DFT results

| Crystal | Space group | System | Method | Remark | Result | experiment |
|---|---|---|---|---|---|---|
| tetragonal ZrVCu2Sn4 | P4mm, #99 | - | DFT-HSE06 | - | calculated band gap 0.0 eV | - |
| C5H13N3O3 | P-1 | -2% biaxial strain in the (001) plane | r2SCAN+D3(BJ) | - | volume per atom 8 Å^3/atom | unstrained C5H13N3O3 (P-1): volume 9.02 Å³/atom (120 K, diffraction) |
| trigonal CaZrSeO6 | P312, #149 | - | DFT-r2SCAN | - | volume per atom 13 Å^3/atom | - |
| orthorhombic Cu2As2SeS | Pmc2_1, #26 | 1/1 superlattice | DFT-PBEsol | - | formation energy -0.1 eV/atom | - |
| orthorhombic TiRu2NiAl2 | Cmmm, #65 | keeping the TiRu2RhAl2 lattice | DFT-r2SCAN | without LO-TO splitting | ω_max(Γ) 336 cm^-1 | - |
| Cs2NaInI4 | P2/m | - | r2SCAN+rVV10 | - | calculated band gap 2.9 eV | - |
| trigonal Cu3Zn(OH)6Cl2 | P-3m1, #164 | - | r2SCAN+rVV10 | - | volume per atom 11 Å^3/atom | Cu3Zn(OH)6Cl2 (R-3m): volume 10.54 Å³/atom (diffraction) |
| KBiS2 | R-3m | - | r2SCAN+rVV10 | - | ω_max 277 cm^-1; maximum ωLO(Γ) 277 cm^-1; average phonon wavenumber 145 cm^-1; Debye temperature from the mean lattice vibrational frequency 277 K; maximum phonon gap width Δω_max 0 cm^-1; E_ZPE 26.9 meV atom⁻¹ | - |